Computed values

| Compound | Space group | Case | Functional | Remark | Result | measured |
|---|---|---|---|---|---|---|
| SrAg2CuF6 (strontium silver copper fluoride) | No. 14 | - | r²SCAN+U | - | saturation magnetisation μ_0M_s 0.079 T | - |
| LiLuRhSb | F-43m | - | DFT-HSE06 | without LO-TO splitting | top zone-centre optical mode 348 cm⁻¹ | - |
| Cu3Au-type Ir3Zr | - | - | DFT-r2SCAN | - | relative volume increase due to zero-point motion 0.23 % of volume; 300 K volume 15.57 Å³/atom; crystal density (300 K) 17.80 g/cm³; static-lattice bulk modulus 288 GPa; K(T = 0 K) 286 GPa; K(T = 300 K) 281 GPa | volume = 15.33 Å³/atom (diffraction) |
| intermetallic BaMg6Al2 | No. 123 | - | DFT-r2SCAN | - | bulk modulus K 39 GPa | - |
| Mn(H2PO4)2·4H2O | P-1 | - | r²SCAN+U+rVV10 | - | principal EFG component V_zz at the Mn site 1.31 ×10²¹ V/m²; η_Q(Mn) 0.58; magnitude of e²qQ/h at the Mn site 10.4 MHz; highest nuclear quadrupole resonance frequency of manganese 2.96 MHz | - |
| MgO3S | No. 14 | - | DFT-r2SCAN | - | distance to the convex hull 106 meV atom⁻¹; E_coh 4.63 eV per atom; volumetric mass density 2.88 g/cm³ | - |
| intermetallic Zr2CoZn | No. 123 | - | DFT-r2SCAN | - | resistivity × MFP, worst axis 33.7 ×10⁻¹⁶ Ω m² | - |
| beta-Ga2O3 | No. 12 | Ga vacancy defect adjacent to O-site N | DFT-HSE06 | N_O–v_Ga(+1) can rearrange into a lower defect; N_O–v_Ga can rearrange into a lower defect | (3+/+) thermodynamic transition level above the valence band edge 2.13 eV; (3+/+) thermodynamic transition level below the conduction band edge 2.06 eV; (+/3-) thermodynamic transition level above the valence band edge 3.00 eV; (+/3-) thermodynamic transition level below the conduction band edge 1.19 eV | - |
| Sr3In4 | Immm | - | DFT-r2SCAN | - | average net Bader charge per Sr atom 1.32 e; average net Bader charge per In atom -0.99 e | - |
| HoMn2Si2 (holmium manganese silicide) | No. 139 | - | DFT-r2SCAN | - | plasma frequency 3.35 eV; rms electron group velocity at E_F 4.28 ×10⁵ m/s; product of resistivity and mean free path 19.0 ×10⁻¹⁶ Ω m²; ħω_p,min 3.23 eV; maximum Drude plasma frequency 3.60 eV; resistivity scaling figure of merit ρλ for the best axis 17.8 ×10⁻¹⁶ Ω m² | - |
| Rb2CeCu2Se4 (rubidium cerium copper selenide) | No. 12 | - | r²SCAN+rVV10 | - | E_form -1.27 eV per atom | - |
| NaMnCl4 (sodium manganese chloride) | No. 15 | - | r²SCAN+U+rVV10 | - | average net Bader charge per Na atom 0.88 e; average net Bader charge per Mn atom 1.60 e; average net Bader charge per Cl atom -0.62 e | - |
| BaMg2Sb2 (barium magnesium antimonide) | No. 164 | Ba-site Er, growth conditions giving the lowest defect formation energy | r²SCAN+rVV10 with HSE06 band edges | - | E_form at the VBM (q = +1) -0.29 eV; E_form at the VBM (q = 0) 1.05 eV | - |
| MoO2 (101) [P4_2/mnm] grown on Ta2O5 (100) [C2/c] | - | - | r²SCAN+rVV10 | this method failed a lab check: work of separation | work of separation (WoS) 2.77 J/m² | - |
| intermetallic La8Co3Pt | No. 1 | - | DFT-r2SCAN | - | N(E_F) with SOC 0.74 per eV per atom; cohesive energy with SOC 4.34 eV per atom | - |
| CaO20P4V4 | No. 2 | - | r²SCAN+U | - | principal EFG component V_zz at the Ca site 3.52 ×10²¹ V/m²; η_Q(Ca) 0.67; magnitude of e²qQ/h at the Ca site 3.47 MHz; highest nuclear quadrupole resonance frequency of calcium 0.709 MHz | - |